Within AM05, Cu6SnMoS8 in F-43m (under 6 GPa pressure) is found to have a calculated lowest direct bandgap of 0.922 eV.
the LaZnB5O10(10-2) surface in P21/c (LaO-terminated, with BO beneath) was studied in r2SCAN meta-GGA, where its surface energy per unit area equals 0.87 J/m².
Zr2MoRe2Os in Cmcm was studied in r2SCAN meta-GGA, where its E_f equals -0.35 eV atom⁻¹.
LiGa(SeO3)2 in I-42d (temp. 600 K) was studied in r2SCAN meta-GGA, where its third-order force as a percentage of the second-order force for classical thermal displacements equals 22, its percentage contribution of four-phonon processes to the scattering of heat-carrying phonons equals 28 and its percentage contribution of tunneling to thermal conductivity equals 37.
Within r2SCAN meta-GGA, Sc4In2O9 in P-3c1 is found to have a density of 5.08 g/cm3, an energy above the convex hull of competing phases of 45 meV per atom and a cohesion energy of 6.24 eV atom⁻¹.
Within r2SCAN+rVV10, Rb6GeCl8 in R-3 is found to have an E_above_hull of 39 meV per atom, a cohesion energy of 3.31 eV atom⁻¹ and a density of 3.01 g/cm3.
Within r2SCAN meta-GGA, Pd7SnSb2 in I4/mmm is found to have a g(E_F) of 0.27 per eV per atom.
Measurements on Al0.75Ga0.25N (alloy, wurtzite, P63mc) find a band gap of 5.25 eV (film, 300 K, deep-UV photoluminescence). GaAl3N4 in P-43m was studied in HSE06 hybrid DFT, where its calculated bandgap energy equals 4.63 eV.
Within HSE06 + SOC, Al0.25Ga0.75As/In0.125Ga0.875As on GaAs(001) is found to have a conduction-band edge of In0.125Ga0.875As above that of Al0.25Ga0.75As of -0.330 eV, a valence-band edge of Al0.25Ga0.75As above that of In0.125Ga0.875As of -0.204 eV, a calculated band gap E_g of Al0.25Ga0.75As of 1.62 eV and a calculated band gap E_g of In0.125Ga0.875As of 1.09 eV.
ZrMo2O8 in C2/m was studied in r2SCAN+rVV10 and r2SCAN, where its average LO phonon energy equals 69 meV.
BaPt2Zn9 in I41/amd was studied in r2SCAN meta-GGA, where its E_f equals -0.42 eV atom⁻¹.
Within r2SCAN meta-GGA, GdP5 in P21/m (at 300 K) is found to have a frequency ω at which the normalized cumulative κ_L of 100 nm grains reaches 50% of 70 cm^-1 and a frequency ω at which the normalized cumulative κ_L of 100 nm grains reaches 90% of 170 cm^-1.
Sc3In3YN7 in R3m was studied in r2SCAN meta-GGA, where its lowest zone-center optical phonon frequency (negative if imaginary) equals 61.95 cm^-1 and its basal-plane (⊥ c) lattice thermal conductivity at T = 300 K equals 10.04 W/(m K).
TmRhB4 in Pbam was studied in r2SCAN meta-GGA, where its mean imaginary part of the interband dielectric function from 800 to 2500 nm equals 20.
Pnma LaAsTe(100) on P63/mmc MoTe2(0001) was studied in r2SCAN+rVV10, where its work of separation equals 0.502 J/m², its closest atomic contact across the interface equals 3.22 Å and its interfacial dipole shift equals -1.76 eV.
B2Cl3I3 in P-6 was studied in GLLB-SC (remark: doubtful), where its directional harmonic mean hole mass ⟨1/m_h*⟩⁻¹ equals 2.848 m_e.
Within r2SCAN+D3(BJ)-ATM+SOC, Sc6In4GaSn in I4/mmm is found to have an E_f of -0.59 eV atom⁻¹.
Within optB88-vdW, NbMo7 in P4/mmm (shear strain of +3.6% between the [100] and [001] directions) is found to have a density of states within about 0.2 eV of the Fermi energy of 0.558 states/eV per atom.
Yb6TeO12 in R-3 was studied in r2SCAN meta-GGA, where its Yb-site μ_spin magnitude (incl. SOC) equals 0.84 μB.
cubic Ag(111)/cubic K2Pt(110), lattice match 2 was studied in r2SCAN+rVV10, where its closest atomic contact across the interface equals 2.68 Å and its interfacial dipole shift equals 2.19 eV.
Within r2SCAN + SOC, hole carriers in tetragonal double perovskite Sr2ZnWO6 is found to have an absolute Seebeck coefficient S(T = 900 K) at doping level N = 1e+18 cm⁻³ of 824 μV/K, an absolute Seebeck coefficient S(T = 900 K) at doping level N = 1e+19 cm⁻³ of 625 μV/K, an absolute Seebeck coefficient S(T = 900 K) at doping level N = 1e+20 cm⁻³ of 427 μV/K and an absolute Seebeck coefficient S(T = 900 K) at doping level N = 1e+21 cm⁻³ of 231 μV/K.
CoRhTe2Br2 in Pm was studied in LDA+U, where its volume per atom equals 23.0 Å³ per atom.
Within r2SCAN+rVV10, Sr6TeSe2S3 in C2/m is found to have an electron effective mass of 0.40 m_e.
Within r2SCAN meta-GGA, BaSr4O5 in C2/m is found to have a high-frequency edge of the phonon DOS of 465 cm^-1, a maximum ω_LO(Γ) of 465 cm^-1, a mean phonon frequency of 208 cm^-1, a Debye temperature Θ_D based on the mean phonon frequency ⟨ω⟩ of 400 K, a largest phonon band gap of 0 cm^-1 and an E_ZPE of 38.7 meV per atom.
Mg2Pt in I4/mcm was studied in r2SCAN meta-GGA, where its unscreened intraband plasma energy equals 4.86 eV, its lowest unscreened intraband plasma energy over electric-field directions equals 3.90 eV, its first (lowest) plasmon energy equals 8.34 eV, its −Re(ε)/Im(ε) at a wavelength of 633 nm equals 0.93 and its solar-weighted absorptance of an optically thick sample equals 30 %.
Within r2SCAN+rVV10, NaMgAlIrO6 in C2 is found to have an energy gain of the FM state over the most stable alternative spin configuration of -73 meV per magnetic atom.
Within DD-RSH-CAM, Li on Cd's site in CdGeAsP in Cc is found to have an E(0/-) - E_VBM of 0.01 eV and an E_CBM - E(0/-) of 1.07 eV.
Within r2SCAN meta-GGA, WMoRh in I4mm is found to have a B_0 of 296 GPa.
Within r2SCAN meta-GGA, ScCu2As2 in P-3m1 is found to have an ε′(633 nm) of 3.9 and an absorptive part ε_2 of the complex permittivity for 633 nm light of 10.
Within r2SCAN meta-GGA, W5RuIr6 in Immm is found to have an ε_2^inter(0.5 eV) of 118, an ε_2^inter(0.75 eV) of 73, an ε_2^inter(1 eV) of 55, an ε_2^inter(1.25 eV) of 44, an ε_2^inter(1.5 eV) of 36 and an ε_2^inter(2 eV) of 33.
the MgCu2-type ScAl2(100) surface was studied in r2SCAN+rVV10, where its surface energy per unit area equals 1.70 J/m².
Bi3(TeO6)(BO3) in P63 was studied in r2SCAN+rVV10, corrected for spin-orbit coupling, where its E_f equals -1.50 eV atom⁻¹.